Crystal	Symmetry	Case	Theory	Result	observed
hexagonal CuLa₂PO₂	P6₃/mmc	-	GGA-PBE	density 6.20 g/cc; decomposition energy ΔE_d (compound minus competing phases) -53 meV per atom; cohesive energy per atom 5.97 eV/atom	-
RbVMoCl6	P1	-	r2SCAN+U+rVV10	density 2.89 g/cc; decomposition energy ΔE_d (compound minus competing phases) 32 meV per atom	-
rhombohedral Fe₃Co₃O₈	R3̄m	-	r2SCAN meta-GGA	density 5.48 g/cc; decomposition energy ΔE_d (compound minus competing phases) 40 meV per atom; cohesive energy per atom 5.10 eV/atom; total DOS at the Fermi energy 0.13 per eV per atom	-
NaPdPtZn3	P6/mmm	-	r2SCAN meta-GGA	density 8.42 g/cc; decomposition energy ΔE_d (compound minus competing phases) 27 meV per atom; cohesive energy per atom 2.99 eV/atom; total DOS at the Fermi energy 0.22 per eV per atom	-
BaLaCoMnO6	P-1	-	r2SCAN+U	density 6.60 g/cc; decomposition energy ΔE_d (compound minus competing phases) 12 meV per atom	-
monoclinic FeBiO₄	P2/c	-	r2SCAN meta-GGA	density 7.73 g/cc; decomposition energy ΔE_d (compound minus competing phases) 55 meV per atom; cohesive energy per atom 4.25 eV/atom; total DOS at the Fermi energy 0.02 per eV per atom	-
cubic VHfF₆	Fm3̄m	-	r2SCAN+U	density 4.22 g/cc; decomposition energy ΔE_d (compound minus competing phases) 0 meV per atom	-
monoclinic Rb₂SiS₃	C2/m	-	r2SCAN+rVV10	density 2.81 g/cc; decomposition energy ΔE_d (compound minus competing phases) -40 meV per atom; cohesive energy per atom 3.94 eV/atom	-
CdCrO4	Cmcm	-	r2SCAN+rVV10	density 4.52 g/cc; decomposition energy ΔE_d (compound minus competing phases) -96 meV per atom; cohesive energy per atom 4.48 eV/atom	density 4.5 g/cm³ (orthorhombic, 298 K)
tetragonal ZnPt₂Ni	P4/mmm	-	r2SCAN meta-GGA	density 15.66 g/cc; decomposition energy ΔE_d (compound minus competing phases) 18 meV per atom; cohesive energy per atom 4.74 eV/atom; total DOS at the Fermi energy 0.54 per eV per atom	-
Zr2NbB6	R-3m	-	GGA-PBEsol	density 6.454 g/cc; average nearest-neighbour interatomic distance 2.029 Å; a 5.427 Å; c-axis length 10.30 Å; average distance between Zr and its 12 nearest neighbours 2.494 Å; average distance between Nb and its 12 nearest neighbours 2.491 Å	-
cubic Al₄RuCo₃	Im3̄m	-	GGA-PBEsol	density 6.785 g/cc; average nearest-neighbour interatomic distance 2.484 Å; a 5.737 Å; average distance between Ru and its 8 nearest neighbours 2.484 Å; average distance between Co and its 8 nearest neighbours 2.484 Å	-
Rb4MnF6	I4/mmm	-	r2SCAN+U	density 3.90 g/cc; decomposition energy ΔE_d (compound minus competing phases) 8 meV per atom	-
trigonal SnCl₃	P312	-	r2SCAN meta-GGA	density 2.83 g/cc; decomposition energy ΔE_d (compound minus competing phases) 12 meV per atom; cohesive energy per atom 2.91 eV/atom	-
cubic PbB₆	Pm3̄m	-	r2SCAN meta-GGA	density 6.05 g/cc; cohesive energy per atom 5.62 eV/atom	-
LiNi12B6	R-3m	-	r2SCAN meta-GGA	density 6.96 g/cc; decomposition energy ΔE_d (compound minus competing phases) 16 meV per atom; cohesive energy per atom 5.23 eV/atom; total DOS at the Fermi energy 0.48 per eV per atom	-
tetragonal Fe₂CaSrO₅	P4/mmm	-	r2SCAN meta-GGA	density 4.73 g/cc; cohesive energy per atom 5.34 eV/atom	-
monoclinic MoMnTeBr₃	Pm	-	r2SCAN+U+rVV10	density 5.04 g/cc	-
trigonal In₃SeBr₇	P3m1	-	r2SCAN+rVV10	density 4.99 g/cc; decomposition energy ΔE_d (compound minus competing phases) 14 meV per atom; cohesive energy per atom 2.86 eV/atom	-
LiIrIn2	Fm-3m	-	GGA-PBEsol	density 10.63 g/cc; average nearest-neighbour interatomic distance 2.791 Å; a 6.447 Å; mean bond length between the In site and its 8 nearest neighbours 2.791 Å	a = 6.464 Å (diffraction)
trigonal Bi₂Mg₂Sr	P3̄m1	-	GGA-PBEsol	density 5.867 g/cc; average nearest-neighbour interatomic distance 3.026 Å; a 4.793 Å; c-axis length 7.886 Å; mean bond length between the Bi site and its 4 nearest neighbours 2.940 Å	-
Ti2WC3	P63/mmc	-	r2SCAN meta-GGA	density 8.64 g/cc; decomposition energy ΔE_d (compound minus competing phases) -12 meV per atom; cohesive energy per atom 7.44 eV/atom; total DOS at the Fermi energy 0.04 per eV per atom	-
orthorhombic InMg₄Li	Cmmm	-	r2SCAN meta-GGA	density 2.81 g/cc; decomposition energy ΔE_d (compound minus competing phases) 22 meV per atom; cohesive energy per atom 1.92 eV/atom; total DOS at the Fermi energy 0.33 per eV per atom	-
rhombohedral LuHBr	R3̄m	-	r2SCAN+rVV10	density 7.64 g/cc; decomposition energy ΔE_d (compound minus competing phases) -52 meV per atom; cohesive energy per atom 4.16 eV/atom; total DOS at the Fermi energy 0.12 per eV per atom	-
tetragonal FeBaH₈	I4₁/amd	without spin polarization	r2SCAN meta-GGA	density 3.36 g/cc; cohesive energy per atom 2.70 eV/atom	-
tetragonal Y₅NaS₈	I4̄	-	r2SCAN meta-GGA	density 4.13 g/cc; cohesive energy per atom 5.52 eV/atom	-
cubic GaPdLi₂	F4̄3m	-	GGA-PBEsol	density 5.81 g/cc; total DOS at the Fermi energy 0.36 per eV per atom	-
FeOsP8	C2	-	r2SCAN meta-GGA	density 5.50 g/cc; decomposition energy ΔE_d (compound minus competing phases) 44 meV per atom; cohesive energy per atom 4.35 eV/atom	-
cubic MgH	Fm3̄m	-	GGA-PBE	density 1.79 g/cc; decomposition energy ΔE_d (compound minus competing phases) 362 meV per atom; cohesive energy per atom 1.66 eV/atom; total DOS at the Fermi energy 0.43 per eV per atom	-
orthorhombic Cu₂BaP₄	Fddd	-	r2SCAN meta-GGA	density 4.91 g/cc; decomposition energy ΔE_d (compound minus competing phases) -39 meV per atom; cohesive energy per atom 3.92 eV/atom; total DOS at the Fermi energy 0.10 per eV per atom	-
hexagonal Bi₂PtLu₃Tm₃	P6̄2m	-	r2SCAN meta-GGA	density 11.44 g/cc; total DOS at the Fermi energy 0.603 per eV per atom	-
orthorhombic VCu₃Te₂S₂	Cmm2	-	r2SCAN meta-GGA	density 5.18 g/cc; decomposition energy ΔE_d (compound minus competing phases) 5 meV per atom; cohesive energy per atom 3.86 eV/atom	-